Simulation summary

We ran PET-OMAD-S (machine-learned potential) on AlGaInP$_3$ (Imm2, no. 44) and found that its shear modulus (Hill average) is 36.39 GPa, its Young's modulus (Hill average) is 93.90 GPa, its Poisson's ratio (Hill average) is 0.290, its Vickers hardness (empirical estimate) is 5.495 GPa, its longitudinal speed of sound in a polycrystal is 5.655 km/s and its transverse speed of sound in a polycrystal is 3.075 km/s. We ran PET-MAD-S 1.6 (machine-learned potential) on Al$_3$P$_2$As (I-4m2, no. 119) and found that its shear modulus (Hill average) is 45.01 GPa, its Young's modulus (Hill average) is 112.5 GPa, its elastic constant C11 is 143.5 GPa, its elastic constant C12 is 25.96 GPa, its elastic constant C13 is 54.85 GPa and its elastic constant C33 is 115.0 GPa. We ran DFT-PBEsol on ZnMgO$_2$ (P-6m2, no. 187) and found that its shear modulus (Hill average) is 51.80 GPa, its Young's modulus (Hill average) is 138.8 GPa, its elastic constant C11 is 195.9 GPa, its elastic constant C12 is 138.0 GPa and its elastic constant C13 is 101.0 GPa. When BV2 (P-3m1) is calculated with PET-OMAD-S (machine-learned potential), the shear modulus (Hill average) is 55.39 GPa, the Young's modulus (Hill average) is 151.5 GPa, the elastic constant C11 is 336.8 GPa, the elastic constant C12 is 113.6 GPa, the elastic constant C13 is 114.5 GPa and the elastic constant C33 is 360.5 GPa. When fluorite-type chromium dihydride is calculated with MACE-MPA-0 (machine-learned potential) (remark: not the ground state), the shear modulus (Hill average) is 71.90 GPa, the Young's modulus (Hill average) is 175.4 GPa, the elastic constant C11 is 217.1 GPa, the elastic constant C12 is 47.72 GPa, the elastic constant C44 is 64.44 GPa and the Poisson's ratio (Hill average) is 0.220. When Ga$_3$P$_2$Sb (I-4m2, no. 119) (in the unit cell of Ga$_3$As$_2$Sb) is calculated with PET-OMAD-S (machine-learned potential), the shear modulus (Hill average) is 33.87 GPa, the Young's modulus (Hill average) is 80.92 GPa, the elastic constant C11 is 93.88 GPa, the elastic constant C12 is 11.15 GPa, the elastic constant C13 is 28.01 GPa and the elastic constant C33 is 75.44 GPa. When Zn$_2$STe (P3m1, no. 156) is calculated with PET-OMAD-S (machine-learned potential), the shear modulus (Hill average) is 26.09 GPa, the Young's modulus (Hill average) is 68.18 GPa, the elastic constant C11 is 98.02 GPa, the elastic constant C12 is 43.60 GPa, the elastic constant C13 is 32.02 GPa and the elastic constant C33 is 118.7 GPa. We ran DFT-PBE on tetragonal rutile stannic oxide and found that its shear modulus (Hill average) is 84.00 GPa, its Young's modulus (Hill average) is 216.6 GPa, its elastic constant C11 is 208.8 GPa, its elastic constant C12 is 139.7 GPa and its elastic constant C13 is 127.2 GPa. In the lab, it shows a shear modulus of 101 GPa (single crystal, Voigt-Reuss-Hill average of ultrasonic elastic constants), a Young's modulus of 263 GPa (298 K), a C11 of 261.7 GPa (single crystal), a C12 of 177.2 GPa (single crystal) and a C13 of 155.5 GPa (cassiterite (rutile structure), 298 K). When NaNGeO (R3m) is calculated with MACE-MPA-0 (machine-learned potential), the shear modulus (Hill average) is 8.11 GPa, the Young's modulus (Hill average) is 21.50 GPa, the elastic constant C11 is 41.26 GPa, the elastic constant C12 is 17.00 GPa, the elastic constant C13 is 4.75 GPa and the elastic constant C33 is 48.70 GPa. We ran PET-MAD-S 1.6 (machine-learned potential) on AgPN$_2$ (I-42d, no. 122) and found that its shear modulus (Hill average) is 78.35 GPa, its Young's modulus (Hill average) is 205.9 GPa, its elastic constant C11 is 301.0 GPa, its elastic constant C12 is 118.7 GPa, its elastic constant C13 is 143.8 GPa and its elastic constant C33 is 248.2 GPa. When dolomite-type MgCdC$_2$O$_6$ is calculated with DFT-PBEsol, the shear modulus (Hill average) is 49.35 GPa, the Young's modulus (Hill average) is 128.7 GPa, the elastic constant C11 is 225.9 GPa, the elastic constant C12 is 88.89 GPa and the elastic constant C13 is 71.68 GPa. We ran PET-OMAD-S (machine-learned potential) on γ-titanium aluminide (P4/mmm, no. 123) (at a pressure of 8 GPa) and found that its shear modulus (Hill average) is 71.97 GPa, its Young's modulus (Hill average) is 183.5 GPa, its elastic constant C11 is 212.7 GPa, its elastic constant C12 is 78.38 GPa, its elastic constant C13 is 111.5 GPa and its elastic constant C33 is 197.8 GPa. Experimentally, TiAl (L1_0 (gamma), P4/mmm) at ambient pressure has a Young's modulus of 174.1 GPa (polycrystal, 298 K, single-phase, composition off-stoichiometric, electropolished, tensile test). Experimentally, TiAl (γ, P4/mmm) at ambient pressure has a shear modulus of 70.1 GPa. When half-Heusler LiInSn (F-43m) is calculated with PET-OMAD-S (machine-learned potential), the shear modulus (Hill average) is 17.38 GPa, the Young's modulus (Hill average) is 45.28 GPa, the elastic constant C11 is 53.91 GPa, the elastic constant C12 is 30.44 GPa, the elastic constant C44 is 22.61 GPa and the Poisson's ratio (Hill average) is 0.303. We ran PET-OMAD-S (machine-learned potential) on baddeleyite-type TiO2 (P21/c) and found that its shear modulus (Hill average) is 99.75 GPa, its Young's modulus (Hill average) is 256.5 GPa, its Poisson's ratio (Hill average) is 0.285, its longitudinal speed of sound in a polycrystal is 8.465 km/s, its transverse speed of sound in a polycrystal is 4.638 km/s and its elastic Debye temperature is 726.1 K. Experimentally, TiO2 (phase not stated) has a Young's modulus of 288 GPa (polycrystal, 298 K), a longitudinal speed of sound of 9.26 km/s (298 K), a transverse speed of sound of 5.13 km/s (298 K) and a Debye temperature of 760 K (calorimetric, low-temperature limit). Experimentally, TiO2 (rutile, P42/mnm) has a Poisson's ratio of 0.28. Experimentally, TiO2 (tetragonal) has a shear modulus of 113 GPa (polycrystal, 293 K). We ran DFT-PBE on AlCoMnTa (F-43m, no. 216) and found that its shear modulus (Hill average) is 124.2 GPa, its Young's modulus (Hill average) is 311.9 GPa, its elastic constant C11 is 374.4 GPa, its elastic constant C12 is 131.8 GPa and its elastic constant C44 is 126.2 GPa. We ran PET-OMAD-S (machine-learned potential) on B1 lithium chloride and found that its shear modulus (Hill average) is 23.37 GPa, its Young's modulus (Hill average) is 57.05 GPa, its elastic constant C11 is 62.24 GPa, its elastic constant C12 is 19.95 GPa, its elastic constant C44 is 24.98 GPa and its highest zone-centre vibration of the computed cell is 238.7 cm⁻¹. As measured, it has a shear modulus of 19.23 GPa (rock salt, 295 K, Hill average of measured single-crystal constants, ultrasonic pulse), a Young's modulus of 47.97 GPa (NaCl structure, polycrystal, 298 K, Voigt-Reuss-Hill average of single-crystal constants, from single-crystal elastic constants), a C11 of 49.43 GPa (NaCl structure, single crystal, 298 K, adiabatic, ultrasonic), a C12 of 23.1 GPa (single crystal, 295 K) and a C44 of 24.95 GPa (single crystal, 295 K).